Computed values

When NiHg in Pm-3m is calculated with r²SCAN, the shear modulus is 26 GPa and the Young modulus is 74 GPa.
When alpha-boron suboxide (-3% biaxial strain in the (0001) plane) is calculated with LAK, the effective mass of electrons is 0.32 m0.
We ran r²SCAN on Li$_{3}$P$_{2}$ in I4/mmm and found that its phonon-limited resistivity at 300 K along the most conductive direction (r2SCAN) is 35.61 μΩ cm, its r2SCAN electrical resistivity anisotropy ratio (max/min) is 1.27, its phonon-limited resistivity at 77 K from the Ziman formula (r2SCAN) is 6.33 μΩ cm, its temperature coefficient of the phonon-limited resistivity at 300 K in r2SCAN is 0.37 % per K, its Drude relaxation time at 300 K (r2SCAN) is 7.6 fs and its r2SCAN plasma frequency is 4.11 eV.
When rock-salt CoO in Fm-3m (double counting: following, kelvin: 600) is calculated with PBEsol+DMFT at 600 K, paramagnetic, the PM-state E$_{gap}$ (DMFT) is 3.2 eV, the largest screened local moment along one axis from paramagnetic DMFT is 2.9 Bohr magnetons and the largest equal-time local moment along one axis in DMFT is 2.89 Bohr magnetons.
We ran r²SCAN+rVV10 on thallium monotelluride (TlTe) in Pm-3m and found that its density is 9.05 g/cc, its energy relative to competing phases is 175 meV per atom, its cohesive energy is 2.53 eV per atom and its density of states at the Fermi level is 0.80 per eV per atom. In the lab, TlTe (tetragonal, I4/mcm) shows a density of 8.42 g/cm³.
When Ta$_{3}$ReTc$_{2}$ in P4/mmm is calculated with r²SCAN, the net magnetization is 0.00 μ_B/atom.
When zinc blende indium phosphide (at 6 GPa) is calculated with DFT-LDA, the calculated min. direct gap is 0.972 eV. When InP (zincblende, F-43m) at ambient pressure is measured, the band gap is 1.34 eV (298 K, direct).
We ran r²SCAN on BaAgZnSb$_{2}$ in P4/nmm and found that its bulk modulus B is 43 GPa.
We ran r²SCAN+rVV10 on NaHgSn in P6$_{3}$/mmc and found that its width of the transparency window above the lowest plasmon is 0.00 eV, its spectral bandwidth of optical hyperbolicity is 0.00 eV, its chroma in the L*a*b* color space is 2, its CIE L* is 87, its redness (a*) is -1 and its CIELAB b* is 1.
When Ge$_{2}$ICl$_{3}$ in Pm is calculated with r²SCAN+rVV10, the net magnetization is 0.00 μ_B/atom.
We ran GGA-PBEsol on VZr$_{2}$N$_{3}$ in I4/mmm (remark: not the ground state) and found that its net magnetization is 0.19 μ_B/atom.
We ran HSE on SrHgO$_{2}$ in R-3m and found that its volume per atom is 20.4 A^3/atom. In the lab, SrHgO2 (P3221) shows a volume of 20.14 Å³/atom (diffraction).
We ran vdW-DF-C09 on L12 Pt$_{3}$In (-0.5% biaxial strain in the (001) plane) and found that its electronic DOS in a window of about ±0.2 eV centered on the Fermi energy is 0.749 states/eV per atom, its Fermi velocity averaged over the Fermi surface is 3.964 10⁵ m/s, its strain energy is 0.620 meV per atom and its mean in-plane stress σ$_{∥}$ (positive = tensile) is -1.297 GPa.
We ran r²SCAN+rVV10 on Rh$_{3}$SeI$_{7}$ in P3m1 and found that its net magnetization is 0.00 μ_B/atom.
When Rh$_{7}$B$_{3}$ in P6$_{3}$mc is calculated with r²SCAN, the density is 10.78 g/cc, the energy relative to competing phases is 19 meV per atom, the cohesive energy is 5.93 eV per atom and the density of states at the Fermi level is 0.96 per eV per atom. When it is measured, the density is 10.823 g/cm³ (X-ray).
When ZnCu$_{2}$Ge in Fm-3m is calculated with GGA-PBEsol (remark: without LO-TO splitting), the top zone-centre optical mode is 164 cm⁻¹.
When Pd8Pt11Zn5 in P4/mmm is calculated with r²SCAN, the CIELAB b* is 5, the minimum plasma frequency over polarization directions is 3.35 eV, the solar absorptance of a flat surface is 27 %, the plasmonic figure of merit −ε′/ε″ at 633 nm is 0.80, the R at 633 nm is 71 % and the T$_{vis}$ (daylight, 10 nm thick film) is 24 %.
When Mo2HF7 in I41md is calculated with r²SCAN+U, the largest altermagnetic splitting between spin-up and spin-down bands is 0.37 eV, the average altermagnetic spin splitting is 0.064 eV and the stabilization energy of the best altermagnetic state over the best non-altermagnetic state is 5.7 meV per magnetic atom.
When 2H-copper aluminum oxide in P6$_{3}$/mmc (-2.4% biaxial strain in the (0001) plane) is calculated with rigid-ion Morse (force field), the lowest ω$_{opt}$(Γ) (< 0 if imaginary) is -89.54 cm⁻¹.
We ran GGA-PBE on the (010) surface of LiZrNbCu in Pmm2 (15.2 Å film) and found that its mean nearest-neighbour distance is 2.619 Å, its geometric slab thickness excluding atomic radii is 14.20 Å and its separation of the closest pair of atoms is 2.375 Å.
We ran r²SCAN on EuScAl$_{2}$O$_{6}$ in Pmc2$_{1}$ and found that its calculated E$_{g}$^dir is 0.73 eV.
We ran r²SCAN on V$_{3}$Ni$_{20}$B$_{6}$ in Fm-3m (remark: the magnetic order is undecided) and found that its maximum local magnetic moment is 0.25 Bohr magnetons, its μ$_{0M}$ is 0.05 T and its magnitude of the spin polarisation of the Fermi-level density of states is 4 %.
When Al2Ir in P4/mmm is calculated with GGA-PBEsol, the volume per atom is 16.9 A^3/atom.
When Ag3CuS2 in Pmmn is calculated with r²SCAN, the density is 6.17 g/cc, the energy relative to competing phases is 27 meV per atom and the cohesive energy is 3.20 eV per atom. Experimentally, Ag3CuS2 (jalpaite, I41/amd) has a density of 6.82 g/cm³.
When RbMn2PSe in I4mm is calculated with r²SCAN+rVV10, the volume per atom is 23.7 A^3/atom.
When Zn$_{3}$Ta$_{2}$O$_{8}$ in C2/c is calculated with GW (G₀W₀@r²SCAN), the calculated VBM–CBM gap is 5.81 eV. In experiments on it, the band gap is 4.5 eV (powder, UV-Vis diffuse reflectance).
When HfMn$_{2}$Pt$_{3}$Sb$_{3}$ in Imm2 is calculated with r²SCAN, the density is 11.01 g/cc, the energy relative to competing phases is -14 meV per atom, the cohesive energy is 4.92 eV per atom and the density of states at the Fermi level is 0.18 per eV per atom.
We ran optB86b-vdW on Y2ZrO2I4 in P3m1 and found that its net magnetization is 0.00 μ_B/atom.
We ran r²SCAN on skutterudite BaRu$_{4}$Sb$_{12}$ and found that its density is 8.06 g/cc, its energy relative to competing phases is -25 meV per atom, its cohesive energy is 3.79 eV per atom and its density of states at the Fermi level is 0.38 per eV per atom.
We ran GGA-PBEsol on SnGe in F-43m and found that its bulk modulus B is 53 GPa.
When Fe(OH)$_{2}$F in Cc is calculated with r²SCAN+U, the largest altermagnetic splitting between spin-up and spin-down bands is 0.20 eV, the average altermagnetic spin splitting is 0.048 eV and the stabilization energy of the best altermagnetic state over the best non-altermagnetic state is 38.9 meV per magnetic atom.
We ran r²SCAN+U on CrSbF$_{8}$ in C2/m and found that its density is 3.37 g/cc and its energy relative to competing phases is 29 meV per atom.